| Element | Ionization energy (eV) |
|---|---|
| rubidium | 4.18 |
| strontium | 5.69 |
| yttrium | 6.22 |
| zirconium | 6.63 |
| niobium | 6.76 |
| molybdenum | 7.09 |
| technetium | 7.12 |
| ruthenium | 7.36 |
| rhodium | 7.46 |
| palladium | 8.34 |